strontium lutetium protactinium oxide (Sr2LuPaO6) in No. 14 was studied in hybrid DFT (HSE06), where its calculated energy gap equals 5.4 eV.
calcite (calcium carbonate) (at p = 5 GPa) was studied in HSE06@PBE, where its calculated energy gap equals 7.3 eV.
Within DFT (r2SCAN), HSi2O3F in No. 5 is found to have a calculated energy gap of 7.5 eV.
Within hybrid DFT (HSE06), Na3Ac3Se2S4 in No. 164 is found to have a calculated energy gap of 3.3 eV.
Within hybrid DFT (HSE06), TlZn3PS3 in No. 160 is found to have a calculated energy gap of 1.7 eV.
Within HSE06+D3, CaBi2SeS3 in No. 160 is found to have a calculated energy gap of 1.5 eV.
ordered Na1.75Li0.25O in No. 215 was studied in HSE06@PBE, where its calculated energy gap equals 3.7 eV.
barium phosphide (BaP3) in No. 14 was studied in DD-RSH-CAM with spin-orbit coupling, where its calculated energy gap equals 2.1 eV.
Within HSE06+D3, CdAsO2Cl in No. 1 is found to have a calculated energy gap of 4.6 eV.
scandium trialuminide in No. 221 (with the lattice vectors of LiAl3) was studied in DFT (PBEsol), where its calculated energy gap equals 0.0 eV.
titanium tantalum germanide (TiTaGe2) in No. 166 was studied in DFT (PBE), where its calculated energy gap equals 0.0 eV.
fluorite ceric oxide (uniaxial strain ε = +2% along [111]) was studied in hybrid DFT (HSE06), where its calculated energy gap equals 3.6 eV. When unstrained CeO2 (fluorite, Fm-3m) is measured, the band gap is 3.2 eV (single crystal, UV-visible absorption).